DFT results

With r²SCAN, we obtain for cubic LiHfNiAl (F-43m) an average atomic basin volume of lithium from Bader analysis of 3.0 Å³, an average atomic basin volume of hafnium from Bader analysis of 15.7 Å³, an average atomic basin volume of nickel from Bader analysis of 23.7 Å³ and an average atomic basin volume of aluminum from Bader analysis of 13.8 Å³. Calculations on orthorhombic CaCoSi4O10 (Ccce) with r²SCAN+U yield a magnetic moment of 0.2 μB/atom. Calculations on trigonal MnNpI6 (P-31m) with r²SCAN+U+rVV10 shifted to the HSE06 gap yield a theoretical absorption threshold measured from the band-gap energy of 0.14 eV, an absorption threshold for vertical transitions at α = 10 μm⁻¹ of 3.63 eV, a direct absorption coefficient at 589 nm of 1.1 per μm and an ideal solar cell efficiency for a 0.5 μm thick absorber with direct absorption only of 19.8 %. Calculations on Bi3SbSe3 (P21/m) with r²SCAN+rVV10 yield an energy above hull (E_hull) of 80 meV/atom, a cohesive energy of 2.89 eV/atom, a density of 7.31 g/cm^3 and an E_form (SOC) of -0.153 eV/atom. With r²SCAN, we obtain for monoclinic CuS2 (C2/m) a rigidity modulus of 28.6 GPa, an elastic modulus of 76.8 GPa, a negative ratio of transverse to axial strain of 0.34, a density of 4.24 g/cm^3, a bulk modulus (K) of 77.8 GPa and a universal elastic anisotropy index of 1.4. Experiment gives CuS2 (Pa-3) a bulk modulus of 99 GPa (powder, synchrotron X-ray diffraction in a diamond anvil cell to 29.6 GPa). Experiment gives CuS2 (pyrite type, Pa-3) a density of 4.24 g/cm³. Calculations on tetragonal ordered Ga0.8Al0.2As (I-4) with LDA yield a lowest ω_opt(Γ) (< 0 if imaginary) of 90.25 cm⁻¹. Calculations on orthorhombic VMn2C (Pnma) (double counting: fixed, bands: r2scan, kelvin: 600) with r²SCAN+DMFT at 600 K with a fixed double counting yield a spectral weight on magnetic ions normalised to the total at the poorer edge of the DMFT energy gap, assigned 0 if there is no gap or a broad band sets it of 0.00 %. With r²SCAN, we obtain for antimony-121 Mössbauer spectra of orthorhombic Ba4RhSbO8 (Cmmm) a δ_IS (Sb, rel. to InSb) of 8.14 mm/s, a Mössbauer quadrupole coupling of antimony of 4.69 mm/s, a Sb-site V_zz of -10.7 ×10²¹ V/m² and an asymmetry parameter of the electric field gradient at Sb of 0.02. With HSE06, we obtain for Rb2ReO2F4 (C2/m) a theoretical lowest direct bandgap of 3.40 eV. Calculations on N substituting for O (NO) in orthorhombic MgMoTeO6 (P21212) (4c site (0.23, 0.17, 0.21), most favorable growth conditions for this defect) with r²SCAN+rVV10 with HSE06 band edges (remark: further charges may be stable) yield a formation energy at the VBM for charge state +3 of 0.81 eV, a formation energy at the VBM for charge state +2 of 1.89 eV, a formation energy at the VBM for charge state +1 of 2.79 eV, a formation energy at the VBM for charge state 0 of 4.02 eV and a formation energy at the VBM for charge state -1 of 5.41 eV. Calculations on orthorhombic Sr2PO3N (Pnma) with r²SCAN yield an elastic modulus c44 of 15.9 GPa, an elastic modulus c55 of 54.9 GPa and an elastic modulus c66 of 56.8 GPa. With M06-SX, we obtain for B2 IrAl (under biaxial strain of +2.25% in the (110) plane) a density of states N(E) averaged over approximately E_F ± 0.2 eV of 0.135 states/eV per atom, a ΔE vs. the undeformed cell of 15.33 meV/atom and a direction-averaged in-plane stress σ_ip (positive for tension) of 6.897 GPa. With r²SCAN+U+rVV10, we obtain for MnPdO4 (C2/m) (at 600 K) an a-axis lattice thermal conductivity of a single 100 nm grain of 11 W/(m·K), a phonon thermal conductivity in the b direction inside one 100 nm grain of 54 W/(m·K) and a lattice thermal conductivity κ_L of an individual 100 nm crystallite along the c axis of 38 W/(m·K). With r²SCAN, we obtain for orthorhombic Cu2Au8Zn3 (Cmmm) a real part ε_1 of the complex permittivity for 633 nm light of -19 and an ε_2 at 633 nm of 10. With r²SCAN, we obtain for tetragonal BaGd2PdO5(101) surface (P4/mbm) (Gd-terminated, with 2 O beneath) a site-projected magnetic moment of the outermost Gd atoms of 6.79 μ_B. With r²SCAN, we obtain for Zr3FeB7 (Cmcm) a density of electronic states at ε_F of 0.27 per eV per atom. With r²SCAN+D3(BJ), we obtain for Sb2AsS2 (C2/m) (at 3 GPa) a lowest ω_opt(Γ) (< 0 if imaginary) of 38.65 cm⁻¹. With HSE12s, we obtain for orthorhombic SrAgIn (Imm2) (under biaxial strain of -2.25% in the (001) plane) a lowest ω_opt(Γ) (< 0 if imaginary) of 59.58 cm⁻¹. With r²SCAN+rVV10, we obtain for monoclinic La6GeSb2S3 (C2/m) an orbital-resolved DOS at E_F for La 5d (eV⁻¹ per La atom) of 0.53, an orbital-resolved DOS at E_F for La 4f (eV⁻¹ per La atom) of 0.085, an orbital-resolved DOS at E_F for Ge 4s (eV⁻¹ per Ge atom) of 0.001, an orbital-resolved DOS at E_F for Ge 4p (eV⁻¹ per Ge atom) of 0.15, an orbital-resolved DOS at E_F for Sb 5s (eV⁻¹ per Sb atom) of 0.001 and an orbital-resolved DOS at E_F for Sb 5p (eV⁻¹ per Sb atom) of 0.10. With r²SCAN, we obtain for Nb3As (P42/n) an elastic modulus c11 of 258 GPa, an elastic modulus c12 of 176 GPa, an elastic modulus c13 of 146 GPa, an elastic modulus c33 of 274 GPa, an elastic modulus c44 of 69.7 GPa and an elastic modulus c66 of 110 GPa. Calculations on F migration by the interstitial mechanism in Sr3La(CN2)2F5 (Cm) (charge: -1, path: the easiest) with r²SCAN on a learned potential's paths yield a migration barrier E_m of 0.42 eV. Calculations on tetragonal Sr3Al2O6 (I4/mmm) with HSE06 yield a theoretical E_gap of 3.6 eV. Experiment gives Sr3Al2O6 (Pa-3) a band gap of 6.3 eV. With r²SCAN, we obtain for Cs3Pa2O5F2 (I4/mmm) a shortest Pa–O distance of 2.22 Å, a shortest Pa–F distance of 2.36 Å, a shortest Cs–F distance of 3.11 Å and a shortest Cs–O distance of 3.13 Å. Calculations on orthorhombic PrScO3 with r²SCAN yield a u_rms(Pr) along a at 298 K of 0.067 Å, a square root of the b-axis mean-square displacement of Pr at 298 K of 0.071 Å, a r.m.s. amplitude of thermal vibration of Pr along the c-axis at T = 298 K of 0.070 Å, a u_rms(Sc) along a at 298 K of 0.062 Å, a square root of the b-axis mean-square displacement of Sc at 298 K of 0.061 Å and a r.m.s. amplitude of thermal vibration of Sc along the c-axis at T = 298 K of 0.062 Å. With r²SCAN+rVV10, we obtain for monoclinic La6Sb2Te3S (C2/m) an average atomic basin volume of lanthanum from Bader analysis of 24.5 Å³, an average atomic basin volume of antimony from Bader analysis of 42.7 Å³, an average atomic basin volume of tellurium from Bader analysis of 43.2 Å³ and an average atomic basin volume of sulfur from Bader analysis of 30.5 Å³. Calculations on rhombohedral Ga5PAsSb3 (R3m) (+1.5% axial strain along [11-20] at fixed cross-section) with r²SCAN yield a lowest ω_opt(Γ) (< 0 if imaginary) of 37.53 cm⁻¹. With r²SCAN, we obtain for trigonal Ca2Cu7Al12 (P-3) an unscreened free-electron (Drude) plasma energy of 4.71 eV, a lowest principal unscreened plasma frequency of 4.22 eV, a lowest plasmon energy of 14.61 eV, a localized surface plasmon resonance quality factor −ε_1/ε_2 at 633 nm of 0.30, a solar absorptivity of the opaque material of 30 % and a VLT (10 nm film) of 16 %. Calculations on rhombohedral Ca5In2 (R-3m) with r²SCAN yield a localized surface plasmon resonance quality factor −ε_1/ε_2 at 633 nm of 0.27, a solar absorptivity of the opaque material of 48 %, a VLT (10 nm film) of 34 %, a hyperbolic bandwidth of 0.00 eV and a ⟨ε_2^inter⟩ (800–2500 nm) of 26. Calculations on tetragonal Fe6AlSi (P4/mmm) with r²SCAN yield a μ_0M_s of 1.79 T and a spin polarization P at the Fermi energy of 19 %. In experiments on Fe3Al0.5Si0.5 (alloy), the saturation moment per atom is 1.38 μB (10 K, spontaneous magnetisation, vibrating sample magnetometer). Calculations on La4CuO7 (C2/m) with r²SCAN yield an electron effective mass m_e* along the b direction of 0.53 m_e and an electron effective mass along the a axis of 5.7 m_e. Calculations on hexagonal Nb2Fe3Rh (P63/mmc) with r²SCAN yield a density of electronic states at ε_F of 1.01 per eV per atom. Calculations on monoclinic MoTe2 (C2/m) with r²SCAN+rVV10 yield an elastic modulus c46 of -9.0 GPa.